Computed values

PET-OMAD-S+D3(BJ) (machine-learned potential) gives GaAl2AsSb2 in I-4m2 a lowest optical phonon at the zone centre (negative if imaginary) of 53.73 cm⁻¹, a mean lattice thermal conductivity at 300 K of 20.80 W/(m K), a lattice thermal conductivity across the c axis at 300 K of 23.40 W/(m K) and a mean lattice thermal conductivity at 300 K with a single isotope of each element of 21.12 W/(m K). PBEsol gives GaAlAs2 in R-3m a lowest optical phonon at the zone centre (negative if imaginary) of 93.85 cm⁻¹. PBE predicts that half-Heusler HfNiSn has a lowest optical phonon at the zone centre (negative if imaginary) of 168.2 cm⁻¹. PBEsol gives rock salt HfN (+3% biaxial strain in the (001) plane) a lowest optical phonon at the zone centre (negative if imaginary) of 417.6 cm⁻¹, a resistivity from phonons at 300 K (in the basal plane) of 17.26 μΩ cm, a resistivity from phonons at 300 K (along c) of 11.56 μΩ cm, an electron-phonon coupling constant λ of 0.882 and an electrons' mean free path at 300 K of 4.717 nm. When unstrained HfN (Fm-3m) is measured, the resistivity is 33 μΩ cm (295 K, handbook value). When unstrained HfN (cubic, Fm-3m) is measured, the resistivity is 33 μΩ cm (298 K).